Calculated properties

crystal; symmetry; system; theory; e-ph resistivity at 300 K (I ∥ ab) [uOhm cm]; phonon contribution to the c-axis resistivity at 300 K [uOhm cm]; electron-phonon coupling constant λ; electron mean free path λ (300 K) [nm]; measured
Co2LaB2; #139; at 6 GPa; PBEsol; 22.75; 12.62; 0.314; 7.960; Co2LaB2 (I4/mmm) at ambient pressure: resistivity 70 μΩ cm (polycrystal, 300 K, DC four-probe)